{"formula": "Rb3UF7", "sg": "Cm, #8", "xc": "r2SCAN+U", "phonon entropy Sph(50 K) [J/(mol K)]": 62, "phonon entropy Sph(100 K) [J/(mol K)]": 152, "phonon entropy Sph(200 K) [J/(mol K)]": 290, "phonon entropy Sph(298 K) [J/(mol K)]": 387, "phonon entropy Sph(600 K) [J/(mol K)]": 570, "phonon entropy Sph(1000 K) [J/(mol K)]": 708}
{"formula": "Ti(SO4)2 (titanium(IV) sulfate)", "sg": "R3, #146", "xc": "r²SCAN", "phonon entropy Sph(50 K) [J/(mol K)]": 16, "phonon entropy Sph(100 K) [J/(mol K)]": 53, "phonon entropy Sph(200 K) [J/(mol K)]": 124, "phonon entropy Sph(298 K) [J/(mol K)]": 186, "phonon entropy Sph(600 K) [J/(mol K)]": 330, "phonon entropy Sph(1000 K) [J/(mol K)]": 455}
{"formula": "pyrite-type manganese disulfide (MnS2)", "xc": "r²SCAN", "phonon entropy Sph(50 K) [J/(mol K)]": 6.3, "phonon entropy Sph(100 K) [J/(mol K)]": 24.9, "phonon entropy Sph(200 K) [J/(mol K)]": 60.3, "phonon entropy Sph(298 K) [J/(mol K)]": 86.1, "phonon entropy Sph(600 K) [J/(mol K)]": 135.3, "phonon entropy Sph(1000 K) [J/(mol K)]": 173.1, "expt.": "standard entropy 99.9 J/(mol K) (298.15 K, evaluated compilation)"}
{"formula": "Tl2TcF6", "sg": "P-3m1, #164", "xc": "r²SCAN", "phonon entropy Sph(50 K) [J/(mol K)]": 70.2, "phonon entropy Sph(100 K) [J/(mol K)]": 144.9, "phonon entropy Sph(200 K) [J/(mol K)]": 251.1, "phonon entropy Sph(298 K) [J/(mol K)]": 325.8, "phonon entropy Sph(600 K) [J/(mol K)]": 470.7, "phonon entropy Sph(1000 K) [J/(mol K)]": 583.2}